Simulation summary

MgZnO2 [R-3m] / rSCAN / electron effective mass 0.30 mₑ
monoclinic Cs2Po4Pt3 [#12] / HSE / theoretical energy gap 1.05 eV
rhombohedral AsCl6Rb [#148] / r²SCAN+rVV10 / density 3.01 g cm⁻³ / signed distance to the hull of all other phases (positive above) 21 meV/atom / crystal binding energy relative to isolated atoms 2.58 eV per atom
tetragonal HfPtRuSi2 [#119] / GGA-PBEsol (remark: without LO-TO splitting) / highest-frequency Γ mode without LO–TO splitting 576 cm⁻¹
δ-aluminum oxyhydroxide [#31] / r²SCAN+D4 / density 3.56 g cm⁻³ / signed distance to the hull of all other phases (positive above) 24 meV/atom; vs measured: density 3.533 g/cm³ (δ)
trigonal ordered In0.5Al0.5N [#156] / HSEsol / theoretical energy gap 1.70 eV; vs measured: In0.5Al0.5N (alloy, wurtzite, P63mc): optical gap 2.56 eV (film, sputtered on sapphire, degenerate n-type 10^20-10^21 cm-3, Burstein-Moss shifted)
orthorhombic NaTe6Zr2 [#25] / r²SCAN+rVV10 / solar absorptance αs (flat surface) 58 % / plasmonic quality factor −ε1/ε2 at 633 nm 0.00 / reflectance at 633 nm 34 %
orthorhombic barium thorate [#62] / HSE / theoretical energy gap 5.53 eV
orthorhombic B2Co3Ta4 [#65] / GGA-PBE / largest local moment 0.67 μ_B / net magnetization 0.00 T / magnitude of the spin polarisation of the Fermi-level density of states 0.0 % / energetic preference for ferromagnetism over the lowest-lying alternative ordering -5 meV per magnetic atom
BaReH9 [P63/mmc] / r²SCAN / formation enthalpy -0.35 eV per atom
rhombohedral ordered Sr4.5Ca4.5Ni [#160] / r²SCAN / density 2.34 g cm⁻³ / signed distance to the hull of all other phases (positive above) 27 meV/atom / crystal binding energy relative to isolated atoms 2.20 eV per atom / DOS at EF 0.87 per eV per atom
monoclinic ClCr [#13] / r²SCAN+U / largest local moment 3.52 μ_B / net magnetization 0.00 T / energetic preference for ferromagnetism over the lowest-lying alternative ordering -402.9 meV per magnetic atom
tetragonal BGaP2 [#115] / LAK / electron effective mass 0.27 mₑ
tetragonal HgPb2Sn2Te5 [#99], under biaxial strain of +2% in the (001) plane / SCAN (remark: doubtful: the k-mesh, or the interpolation on it, may be too coarse) / DOS near EF (about ±0.2 eV) 0.361 states/eV per atom
monoclinic GaAlO3 [C2/m] / r²SCAN / density 4.89 g cm⁻³ / signed distance to the hull of all other phases (positive above) 2 meV/atom / crystal binding energy relative to isolated atoms 5.69 eV per atom
MnP-type tungsten phosphide / GGA-PBEsol / intrinsic resistivity at 300 K 35.0 μΩ-cm; vs measured: resistivity 40 μΩ cm (orthorhombic MnP-type (B31), single crystal, 295 K, four-probe resistivity)
trigonal AlBr6Sc [#149] / r²SCAN+rVV10 / net magnetization 0.00 μ_B/atom
tetragonal LiMnP [#129] / r²SCAN / density 3.26 g cm⁻³ / signed distance to the hull of all other phases (positive above) -100 meV/atom / crystal binding energy relative to isolated atoms 3.49 eV per atom; vs measured: density 3.05 g/cm³ (LiMnP type, measured density)
monoclinic ClO4Ta [#4] / a learned potential, harmonic, on a structure that the potential relaxed and DFT didn't / minimum optical mode frequency at Γ from a machine-learning force field (MLFF, imaginary modes negative) 39 cm⁻¹ / MLIP highest zone-center phonon frequency without the non-analytical correction 977 cm⁻¹ / lowest vibrational wavenumber among modes that double the unit cell (machine-learned force field, negative when imaginary) 29 cm⁻¹ / largest imaginary phonon frequency from a machine-learning potential (given as negative, 0 if none) 0 cm⁻¹ / MLIP maximum phonon frequency 1022 cm⁻¹ / first moment of the normalised phonon DOS from a machine-learned potential 369 cm⁻¹
monoclinic BrCl5Pt3 [#4] / r²SCAN+rVV10 / density 6.86 g cm⁻³ / crystal binding energy relative to isolated atoms 3.47 eV per atom
monoclinic AgCuS2Tl2 [#14] / r²SCAN / net magnetization 0.00 μ_B/atom
orthorhombic ClO7Rb2 [#38] / r²SCAN / density 3.07 g cm⁻³ / signed distance to the hull of all other phases (positive above) 47 meV/atom / crystal binding energy relative to isolated atoms 2.96 eV per atom
triclinic CaFeN2 [#2] / r²SCAN / theoretical Eg^dir 0.43 eV
Ga3AlSb4 [P-43m] / GW (G0W0 from PBEsol) / theoretical smallest valence-to-conduction band gap at the same k-point 0.941 eV
delta-Al3Ni2 / r²SCAN / mean atomic volume 13.5 Å3/atom
hexagonal Al3NiPd2Sc3 [#189] / r²SCAN / density 5.32 g cm⁻³ / signed distance to the hull of all other phases (positive above) -5 meV/atom / crystal binding energy relative to isolated atoms 4.78 eV per atom / DOS at EF 0.69 per eV per atom
tetragonal AuBP2 [#138] / r²SCAN / net magnetization 0.00 μ_B/atom
rhombohedral BiIrS3 [#148] / r²SCAN+rVV10 / density 7.56 g cm⁻³ / crystal binding energy relative to isolated atoms 4.26 eV per atom
monoclinic Fe3Li5O10Si2 [#5] / r²SCAN+U / net magnetization 0.25 μ_B/atom
monoclinic Al2Na2O5Zn [#12] / a learned potential, on a structure that the potential relaxed and DFT didn't / mean atomic volume of the structure optimised with a machine-learned potential and not with DFT 9.37 Å3/atom / MLFF formation energy E_form of the MLFF-optimised structure without DFT re-optimisation -2.664 eV per atom / MLIP energy above competing phases (MLIP-relaxed structure, no DFT relaxation) 55 meV/atom
tetragonal Mo2O7Y2 [#88] / r²SCAN+U / density 5.86 g cm⁻³ / signed distance to the hull of all other phases (positive above) -27 meV/atom
orthorhombic CsMoO6Ta [#74], non-spin-polarized / r²SCAN / formation enthalpy -2.59 eV per atom